Formula, Symmetry, System, experimental value, Functional, Remark, Result
ZrCoNi2Al4, P4/mmm, -, -, WC, -, DOS near EF (about ±0.2 eV) 0.530 states/eV per atom
FeCo₄Pt intermetallic, P6/mmm, strained +3% in shear between [0001] and [11-20], -, r2SCAN+rVV10, "doubtful: the average over energy may be far from the value at the Fermi level itself, and can even change the other way", DOS near EF (about ±0.2 eV) 0.710 states/eV per atom
titanium monotelluride(010) surface, Pnma, 11.0 Å slab, -, DFT-PBEsol, -, DOS near EF (about ±0.2 eV) 0.893 states/eV per atom
palladium copper antimonide (PdCu₄Sb), F-43m, under 8 GPa pressure, -, DFT-HSE06, -, DOS near EF (about ±0.2 eV) 0.332 states/eV per atom
BaPdAlIn intermetallic, R3m, at the lattice parameters of BaPdZnIn, -, r2SCAN-L, -, DOS near EF (about ±0.2 eV) 0.755 states/eV per atom; ⟨vF⟩ 3.836 10⁵ m/s
Zr₂AgAuCd₄ intermetallic, Amm2, -, -, SOGGA, -, DOS near EF (about ±0.2 eV) 0.521 states/eV per atom
tetracobalt nitride, Pm-3m, -, "Co4N (Pm-3m): ordered moment = 1.48 μB (film, for Co, 300 K, XMCD)", DFT (LDA), -, DOS near EF (about ±0.2 eV) 1.443 states/eV per atom; spin polarization near the Fermi level -74.18 %; maximum site-projected spin moment 1.851 μB
Mo₂Ru₃Co₃ intermetallic, Amm2, -, -, TM, -, DOS near EF (about ±0.2 eV) 0.814 states/eV per atom
cerium copper germanide (CeCuGe), P6₃/mmc, (0001)-plane biaxial strain: +1.6%, "unstrained CeCuGe (P63/mmc): ordered moment = 1.11 μB (for Ce, 1.5 K, neutron powder diffraction)", AM05+SOC, -, DOS near EF (about ±0.2 eV) 2.942 states/eV per atom; maximum site-projected spin moment 0.618 μB; largest orbital moment magnitude on any atom 0.430 μB
V6AlZn, Pm-3, -, -, DFT-HSE06, -, DOS near EF (about ±0.2 eV) 1.171 states/eV per atom
Sr₂PtCu intermetallic, R3m, at the lattice parameters of Sr₂NiCu, -, DFT (LDA), -, DOS near EF (about ±0.2 eV) 0.730 states/eV per atom; ⟨vF⟩ 3.971 10⁵ m/s
tantalum ditelluride, Fmm2, -, -, DFT (LDA), -, DOS near EF (about ±0.2 eV) 0.946 states/eV per atom; ⟨vF⟩ 2.574 10⁵ m/s
Zr₂Sn intermetallic, P6₃/mmc, -, -, OFR2, doubtful, DOS near EF (about ±0.2 eV) 0.352 states/eV per atom
C49 HfSi2, Cmcm, at 16 GPa, -, HSE12, -, DOS near EF (about ±0.2 eV) 0.148 states/eV per atom
PtZn2Sn, P63/mmc, -, -, r2SCAN+rVV10, "doubtful: the k-mesh, or the interpolation on it, may be too coarse", DOS near EF (about ±0.2 eV) 0.211 states/eV per atom
scandium gold silicide (ScAu₂Si), Cmcm, -, -, LDA (VWN), -, DOS near EF (about ±0.2 eV) 0.408 states/eV per atom
TiNb4, I4/m, -, -, DFT (LDA), -, DOS near EF (about ±0.2 eV) 1.621 states/eV per atom
Ba2AgIn7, P-4m2, -, -, DFT-r2SCAN, -, DOS near EF (about ±0.2 eV) 0.361 states/eV per atom
BaRu₂SiP, I4mm, -3% [001] uniaxial strain, -, OFR2, -, DOS near EF (about ±0.2 eV) 0.399 states/eV per atom; total energy per atom referenced to zero strain 3.527 meV per atom; applied uniaxial stress (σ > 0 for tension) -1.911 GPa
strontium lanthanum gold antimonide (SrLaAu₂Sb₂), P-3m1, -, -, vdW-DF-cx, -, DOS near EF (about ±0.2 eV) 0.374 states/eV per atom
ditungsten boride, I4/mcm, -2.25% [001] uniaxial strain, -, DFT-r2SCAN, -, DOS near EF (about ±0.2 eV) 0.549 states/eV per atom; total energy per atom referenced to zero strain 8.073 meV per atom; applied uniaxial stress (σ > 0 for tension) -9.259 GPa
niobium molybdenum silicide (NbMo₂Si₆), C222, (001)-plane biaxial strain: -1%, -, DFT (LDA), -, DOS near EF (about ±0.2 eV) 0.293 states/eV per atom
lanthanum tantalum germanide (LaTa₂Ge₂), I4/mmm, -, -, DFT-HSE06, -, DOS near EF (about ±0.2 eV) 0.259 states/eV per atom
gold oxide (AuO), P4₂/mmc, -, -, DFT-r2SCAN, -, DOS near EF (about ±0.2 eV) 0.354 states/eV per atom; ⟨vF⟩ 4.314 10⁵ m/s; intraband plasma frequency ωp (isotropic average) 3.470 eV; free-carrier plasma energy in the ab plane 3.421 eV; intraband plasma frequency ωp (E ∥ c) 3.565 eV; directionally averaged resistivity–mean free path product 18.72 10⁻¹⁶ Ω m²